DFT results

- DyPdSn in Pnma: PBEsol, harmonic phonon entropy at 298 K calculated with the PBEsol functional 128.1 J/(mol K), PBEsol-calculated frequency of the lowest-lying cell-doubling phonon (negative for an unstable mode) 39 cm⁻¹, highest Γ-point phonon frequency without LO-TO splitting (PBEsol) 202 cm⁻¹, centroid of the PBEsol phonon density of states 113 cm⁻¹, E_ZPE from PBEsol phonons 21.1 meV/atom, ratio of upper to lower edge frequency of the lowest phonon band gap (PBEsol, 1 if no gap) 1.15
- Be (beryllium) in P6₃/mmc, external pressure of 6 GPa: PBE lowest q = 0 optical phonon frequency ν_opt (minus sign if imaginary) 482.3 cm⁻¹, directionally averaged linear coefficient of thermal expansion (CTE) at 300 K 8.377 10⁻⁶/K, linear thermal expansivity normal to the c-axis at 300 K 9.225 10⁻⁶/K, αc at 300 K 6.680 10⁻⁶/K, overall Grueneisen parameter (T = 300 K) 1.108, isobaric heat capacity Cp at T = 300 K 15.02 J/(mol K) [experiment: Be (P63/mmc) at ambient pressure: linear thermal expansion coefficient 11 10⁻⁶/K (along c, 291 to 593 K, X-ray diffraction), Grüneisen parameter 1.2 (295 K, experimental ambient value of the thermodynamic parameter); Be (hcp, P63/mmc) at ambient pressure: linear thermal expansion coefficient 12.3 10⁻⁶/K (in the basal plane, 293 K); Be (α, P63/mmc) at ambient pressure: heat capacity 16.4 J/(mol K); Be (α, hexagonal, P63/mmc) at ambient pressure: linear thermal expansion coefficient 11.6 10⁻⁶/K]
- LiRuIn2 in Fm-3m: PET-OMAD-S (machine-learned potential) lowest q = 0 optical phonon frequency ν_opt (minus sign if imaginary) 145.6 cm⁻¹, directionally averaged linear coefficient of thermal expansion (CTE) at 300 K 12.94 10⁻⁶/K, overall Grueneisen parameter (T = 300 K) 1.747, isobaric heat capacity Cp at T = 300 K 94.32 J/(mol K), entropy at 298.15 K 135.32 J/(mol K)
- ThFe2B6 in Immm: PBEsol, quasi-harmonic to first order, at constant pressure, with the electrons' part, if any heat capacity at constant pressure at 300 K by PBEsol 150.3 J/(mol K)
- Cu₂HfIn in Fm3̄m: PBEsol lowest q = 0 optical phonon frequency ν_opt (minus sign if imaginary) 141.3 cm⁻¹, directionally averaged linear coefficient of thermal expansion (CTE) at 300 K 12.02 10⁻⁶/K, overall Grueneisen parameter (T = 300 K) 1.947, isobaric heat capacity Cp at T = 300 K 99.20 J/(mol K), entropy at 298.15 K 155.44 J/(mol K)
- GeIr₂Se₃ in P2₁, element: Ge: a learned potential, harmonic, at constant volume, on a structure that the potential relaxed and DFT didn't lattice specific heat Cv at 298 K (harmonic phonons, ML potential) 138.0 J/(mol K)
- La3Rh4Ge16 in I4/mmm: r²SCAN, harmonic, at constant volume isochoric heat capacity at 298 K from r2SCAN harmonic lattice dynamics 547 J/(mol K)
- WAlB (tungsten aluminum boride) in Cmcm: PET-OMAD-S (machine-learned potential) lowest q = 0 optical phonon frequency ν_opt (minus sign if imaginary) 132.2 cm⁻¹, directionally averaged linear coefficient of thermal expansion (CTE) at 300 K 6.687 10⁻⁶/K, overall Grueneisen parameter (T = 300 K) 1.576, isobaric heat capacity Cp at T = 300 K 58.86 J/(mol K), entropy at 298.15 K 58.23 J/(mol K)
- BaK₃SbTe in Pmma: r²SCAN+rVV10, quasi-harmonic to first order, at constant pressure, with the electrons' part, if any heat capacity at constant pressure at 300 K (r2SCAN) 154.8 J/(mol K)
- rock-salt niobium carbide (NbC): r²SCAN+rVV10, quasi-harmonic to first order, at constant pressure, with the electrons' part, if any heat capacity at constant pressure at 300 K (r2SCAN) 38.2 J/(mol K) [experiment: heat capacity 8.92 cal/(mol K) (298 K)]
- hexagonal lithium zinc antimonide (LiZnSb), temperature: 300: PET-OMAD, anharmonic (SCPH), at 300 K (on a structure that the potential relaxed and DFT didn't) SCPH atomic volume at 300 K using a machine learning interatomic potential 20.14 Å^3/atom, lattice vibrational entropy at T = 300 K (SCPH, ML force field) 107.7 J/(mol K)
- AlB2-type scandium diboride (ScB2) in P6/mmm: PET-OMAD-S (machine-learned potential) entropy at 298.15 K 35.01 J/(mol K)
- TlF₃ (thallium(III) fluoride) in Pnma: PET-OMAD, quasi-harmonic to first order, at constant pressure (on a structure that the potential relaxed and DFT didn't) constant-pressure heat capacity at 300 K from a machine-learning potential 92.0 J/(mol K)
- Li3AgBr4 in Pm-3m: PET-OMAD-S (machine-learned potential) directionally averaged linear coefficient of thermal expansion (CTE) at 300 K 31.88 10⁻⁶/K, overall Grueneisen parameter (T = 300 K) 1.772, isobaric heat capacity Cp at T = 300 K 202.24 J/(mol K), entropy at 298.15 K 337.76 J/(mol K)
- Ti5Si3C in P63/mcm: PBEsol, quasi-harmonic to first order, at constant pressure, with the electrons' part, if any heat capacity at constant pressure at 300 K by PBEsol 192.6 J/(mol K)
- In₂Po₄Ra in I422: r²SCAN, harmonic band-edge frequency ratio f_upper/f_lower of the first phononic bandgap calculated with r2SCAN (1 if no gap exists) 1.24, vibrational zero-point energy at the r²SCAN level 14.1 meV/atom, vibrational entropy S_vib at 298 K (r2SCAN) 385.0 J/(mol K)
- Li2ErBiTe4 in R-3m: PBEsol, harmonic ratio of upper to lower edge frequency of the lowest phonon band gap (PBEsol, 1 if no gap) 1.13, E_ZPE from PBEsol phonons 21.1 meV/atom, phonon entropy at 298 K calculated with the PBEsol functional 348.8 J/(mol K), PBEsol harmonic phonon heat capacity CV at 298 K 193.6 J/(mol K)
- Al₂N₃Sc in I4̄m2: PBEsol lowest q = 0 optical phonon frequency ν_opt (minus sign if imaginary) 206.8 cm⁻¹, average high-frequency dielectric constant 5.564, directionally averaged linear coefficient of thermal expansion (CTE) at 300 K 3.247 10⁻⁶/K, overall Grueneisen parameter (T = 300 K) 0.738, isobaric heat capacity Cp at T = 300 K 100.14 J/(mol K), entropy at 298.15 K 75.96 J/(mol K)
- ordered LiZn₀.₇₅Cd₀.₂₅As in P4̄3m: PBEsol directionally averaged linear coefficient of thermal expansion (CTE) at 300 K 16.37 10⁻⁶/K, overall Grueneisen parameter (T = 300 K) 1.343, isobaric heat capacity Cp at T = 300 K 69.84 J/(mol K), entropy at 298.15 K 93.12 J/(mol K)
- pyrite-type rhodium ditelluride (RhTe2): PET-OMAD-S (machine-learned potential) lowest q = 0 optical phonon frequency ν_opt (minus sign if imaginary) 59.63 cm⁻¹, directionally averaged linear coefficient of thermal expansion (CTE) at 300 K 9.062 10⁻⁶/K, overall Grueneisen parameter (T = 300 K) 1.631, isobaric heat capacity Cp at T = 300 K 72.99 J/(mol K), entropy at 298.15 K 114.72 J/(mol K)
- K₂Pt in Fm3̄m: PBEsol lowest q = 0 optical phonon frequency ν_opt (minus sign if imaginary) 93.15 cm⁻¹, directionally averaged linear coefficient of thermal expansion (CTE) at 300 K 27.89 10⁻⁶/K, overall Grueneisen parameter (T = 300 K) 1.211, isobaric heat capacity Cp at T = 300 K 75.87 J/(mol K), entropy at 298.15 K 149.67 J/(mol K)
- Zr2Cu8Be9 in R-3m: PET-MAD, by thermodynamic integration melting temperature Tm calculated with a foundation potential 1209 K, heat of fusion by a universal potential 310 kJ/mol, relative volume change upon melting from a universal machine-learning interatomic potential 3.6 %
- KNa5B6O12 in C2, element: Na: a learned potential, harmonic, at constant volume, on a structure that the potential relaxed and DFT didn't lattice specific heat Cv at 298 K (harmonic phonons, ML potential) 386 J/(mol K)
- wurtzite beryllium oxide (BeO): PBEsol lowest q = 0 optical phonon frequency ν_opt (minus sign if imaginary) 323.7 cm⁻¹, directionally averaged linear coefficient of thermal expansion (CTE) at 300 K 4.341 10⁻⁶/K, linear thermal expansivity normal to the c-axis at 300 K 4.518 10⁻⁶/K, αc at 300 K 3.988 10⁻⁶/K, overall Grueneisen parameter (T = 300 K) 0.910, isobaric heat capacity Cp at T = 300 K 25.88 J/(mol K) [experiment: linear thermal expansion coefficient 6.8 10⁻⁶/K (298 to 573 K, 99% BeO ceramic), linear thermal expansion coefficient 7.8 10⁻⁶/K (in the basal plane, 301 to 747 K), linear thermal expansion coefficient 7.8 10⁻⁶/K (along c, 301 to 1022 K), Grüneisen parameter 1.19 (298 K), heat capacity 25.6 J/(mol K) (298.15 K, evaluated compilation)]
- B1 aluminum nitride (AlN): r²SCAN, harmonic band-edge frequency ratio f_upper/f_lower of the first phononic bandgap calculated with r2SCAN (1 if no gap exists) 1, vibrational zero-point energy at the r²SCAN level 93.0 meV/atom, vibrational entropy S_vib at 298 K (r2SCAN) 20.0 J/(mol K), isochoric heat capacity at 298 K from r2SCAN harmonic lattice dynamics 31.4 J/(mol K) [experiment: AlN (P63mc): standard entropy 20.17 J/(mol K) (298.15 K), heat capacity 30.2 J/(mol K) (300 K, tabulated as constant-volume specific heat)]
- BaFeH₈ in I4̄m2: PET-MAD, harmonic (on a structure that the potential relaxed and DFT didn't) MLIP ratio of the top to the bottom of the first phonon gap (1 if gapless) 1.49, MLIP zero-point energy E_ZPE 168.3 meV/atom, vibrational entropy at 298 K from a machine-learning potential 128 J/(mol K), lattice specific heat Cv at 298 K (harmonic phonons, ML potential) 113 J/(mol K)
- AgAl3 in I4/mmm: PBEsol entropy at 298.15 K 138.16 J/(mol K)
- H₂LiPt in P4/mmm: r²SCAN, harmonic band-edge frequency ratio f_upper/f_lower of the first phononic bandgap calculated with r2SCAN (1 if no gap exists) 1.4, vibrational zero-point energy at the r²SCAN level 104.1 meV/atom, vibrational entropy S_vib at 298 K (r2SCAN) 72.0 J/(mol K)
- Tm₂S₃ (thulium(III) sulfide) in Pnma: self-consistent phonons (a learned potential corrected by r²SCAN, on DFT's structure as the potential relaxed it when warm) SCPH stabilisation temperature with a machine-learned force field corrected to the r2SCAN level 0.0 K, static frequency of the softest cell-doubling mode at 600 K (SCPH, r2SCAN-corrected potential) 36 cm⁻¹, static ω(Γ) of the lowest optical branch at T = 600 K (SCPH, ML potential corrected to r2SCAN) 46 cm⁻¹, lowest static phonon frequency in the supercell at 600 K (SCPH, r2SCAN-corrected potential) 36 cm⁻¹, SCPH phonon entropy Sph(600 K) from an ML potential with an r²SCAN correction 240.0 J/(mol K), SCPH lattice vibrational free energy at 600 K (r2SCAN-corrected machine-learned force field) -139.7 meV/atom
- AlKO₆Si₂ in P2₁: PBEsol, harmonic ratio of upper to lower edge frequency of the lowest phonon band gap (PBEsol, 1 if no gap) 1.19, E_ZPE from PBEsol phonons 88.1 meV/atom, phonon entropy at 298 K calculated with the PBEsol functional 180 J/(mol K) [experiment: AlKO6Si2 (leucite, I41/a): standard entropy 200.2 J/(mol K) (298.15 K)]
- xenotime yttrium phosphate (YPO4): PBEsol lowest q = 0 optical phonon frequency ν_opt (minus sign if imaginary) 110.2 cm⁻¹, directionally averaged linear coefficient of thermal expansion (CTE) at 300 K 4.583 10⁻⁶/K, linear thermal expansivity normal to the c-axis at 300 K 4.353 10⁻⁶/K, αc at 300 K 5.045 10⁻⁶/K, overall Grueneisen parameter (T = 300 K) 0.838, isobaric heat capacity Cp at T = 300 K 100.50 J/(mol K) [experiment: linear thermal expansion coefficient 6.2 10⁻⁶/K (zircon, 293 to 1273 K, dilatometer), linear thermal expansion coefficient 5.4 10⁻⁶/K (xenotime, high-temperature XRD), linear thermal expansion coefficient 5.9 10⁻⁶/K (zircon, along c, 293 to 793 K, high-temperature XRD), heat capacity 103.81 J/(mol K) (298 K)]
- antifluorite potassium sulfide (K2S): PBEsol lowest q = 0 optical phonon frequency ν_opt (minus sign if imaginary) 126.9 cm⁻¹, directionally averaged linear coefficient of thermal expansion (CTE) at 300 K 27.04 10⁻⁶/K, overall Grueneisen parameter (T = 300 K) 1.346, isobaric heat capacity Cp at T = 300 K 74.73 J/(mol K), entropy at 298.15 K 118.44 J/(mol K) [experiment: heat capacity 74.7 J/(mol K) (298 K)]